First-principles data

r2SCAN+rVV10 shifted to the HSE06 gap gives TlGa3Cl8 (C2/m, No. 12) an onset of direct absorption at 1 per μm of 4.90 eV, a calculated onset above band gap of 0.09 eV, an onset of direct absorption at 10 per μm of 5.39 eV, a direct absorption at 589 nm of 0.00 per μm and an efficiency of an ideal solar cell 0.5 μm thick by direct absorption of 0.0 %.
HSE06 gives Ba2CaSbO6 (R-3) a calculated band gap of 0.2 eV.
r2SCAN predicts that Sr2TmSbO6 (P21/c) (at 300 K) has a median free path (heat carriers) of 31 nm, a median speed (heat carriers) of 2.9 km/s and a median lifetime (heat carriers) of 10 ps.
PET-MAD-S 1.6 (machine-learned potential) predicts that CsCuI2 (P4/nmm) has a lowest optical phonon at the zone centre (negative if imaginary) of -47.85 cm⁻¹.
r2SCAN predicts that orthorhombic perovskite samarium nickel oxide (010) (terminated by half a layer of O, with SmO beneath) has a work function of 5.3 eV.
r2SCAN+rVV10 gives CsPtGa (Cmme, No. 67) a formation energy of -0.4 eV per atom.
r2SCAN+rVV10 predicts that Ca2CuSb2 (Cmc21, No. 36) has an absorption of a small sphere in water (400 to 700 nm) of 7.4 μm²/μm³ and an absorption of a small sphere in water (700 to 1350 nm) of 12 μm²/μm³.
rigid-ion Morse (force field) gives ilmenite-type magnesium metasilicate a volume of 9 Å³ per atom. Experimentally, it has a volume of 8.75 Å³/atom (diffraction).
r2SCAN gives Ca2YNbO6 (P21/c, No. 14) an electron Frohlich coupling of 3.16, an electron polaron binding of 230 meV, a hole Frohlich coupling of 6.82 and a mean longitudinal polar phonon of 70 meV.
r2SCAN+rVV10 gives Sc3Ni4Zn2 (C2/m, No. 12) a formation energy of -0.4 eV per atom.
HSE06 predicts that B27 titanium monosilicide (+1% biaxial strain in the (001) plane) has a lowest optical phonon at the zone centre (negative if imaginary) of 177.3 cm⁻¹.
HSE06 predicts that MgZr3 (Pmmn) has a density of states within about 0.2 eV of the Fermi level of 0.735 states/eV per atom.
PET-OMAD-S+D3(BJ) (machine-learned potential) gives RuAl2 (I4/mmm, No. 139) (+1% uniaxial strain along [110]) an energy relative to the unstrained cell of 1.246 meV/atom and a uniaxial stress, positive in tension of 2.887 GPa.
r2SCAN gives ordered Mg0.75Zn0.25S (P-43m, No. 215) an energy above hull of 35 meV/atom, a cohesive energy of 3.77 eV/atom and a density of 2.53 g/cm³.
PBEsol gives ordered SrMg0.5Zn0.5 (P4/mmm, No. 123) a lowest optical phonon at the zone centre (negative if imaginary) of 79.82 cm⁻¹.
DD-RSH-CAM predicts that the tellurium vacancy in ScInTe3 (Cmc21, No. 36) (site 4a at 0 0.06 0.75) (remark: further charges may be stable) has a transition level above valence band (+2/0) of 0.22 eV, a transition level below conduction band (+2/0) of 1.11 eV, a transition level above valence band (0/-2) of 1.22 eV and a transition level below conduction band (0/-2) of 0.11 eV.